Experimental results

Ba3Sr4(BO3)3F5 (P63mc, Z = 2, X-ray diffraction) | lab-measured | conventional cell volume 713.3 Å³
Ge (Fd-3m, 8 atoms per cell, experimental reference value) | lab-measured | conventional cell volume 180.4 Å³
Na3Li3Sc2F12 (Ia-3d, 160 atoms per cell, diffraction) | lab-measured | conventional cell volume 2004 Å³
NiPH15O11 (Pmn21, Z = 2, 293 K, diffraction) | lab-measured | conventional cell volume 471.4 Å³
C7H7NS4W (P-1, Z = 2, 296 K, diffraction) | lab-measured | conventional cell volume 531.9 Å³
CoCr2O4 (spinel, Fd-3m, Z = 8) | lab-measured | conventional cell volume 578 Å³
SrCN2 (Pnma, 16 atoms per cell, single crystal, single-crystal X-ray diffraction) | lab-measured | conventional cell volume 265 Å³
Bi2Te3 (tetradymite-type, R-3m, hexagonal axes, Z = 3) | lab-measured | conventional cell volume 509 Å³
AmO (NaCl type, Fm-3m, 8 atoms per cell, 298 K) | lab-measured | conventional cell volume 128.4 Å³
Sr3SbN (Pm-3m, 5 atoms per cell, Guinier powder XRD) | lab-measured | conventional cell volume 138.4 Å³
TlCu5Se3 (P42/mnm, 36 atoms per cell) | lab-measured | conventional cell volume 660.3 Å³
Te (A8, hexagonal, P3121, 3 atoms per cell, 298 K) | lab-measured | conventional cell volume 101.9 Å³